Cs2SiP2 (Ibam, Z = 4, diffraction) | experimental | unit cell volume 653 Å³
Th2Pd (CuAl2 type, I4/mcm, 12 atoms per cell) | experimental | unit cell volume 319 Å³
BN (hexagonal, P63/mmc, 4 atoms per cell) | experimental | unit cell volume 36 Å³
KFe11O17 (β-alumina type, P63/mmc, 58 atoms per cell, 298 K) | experimental | unit cell volume 723 Å³
UNi5 (PdBe5 type, F-43m, Z = 4) | experimental | unit cell volume 312 Å³
Lu2In (P63/mmc, Z = 2, powder) | experimental | unit cell volume 156 Å³
NiS (millerite, R3m, hexagonal axes, 18 atoms per cell) | experimental | unit cell volume 252 Å³
NaSb3F10 (P63, 28 atoms per cell, diffraction) | experimental | unit cell volume 452 Å³
NaFe4Sb12 (filled skutterudite, Im-3, Z = 2) | experimental | unit cell volume 773 Å³
Pd3Pb (Pm-3m, Z = 1, synthetic) | experimental | unit cell volume 65 Å³
NaMo3P3O16 (P-1, 46 atoms per cell, diffraction) | experimental | unit cell volume 598 Å³
GeO2 (hexagonal, P3121, 9 atoms per cell) | experimental | unit cell volume 122 Å³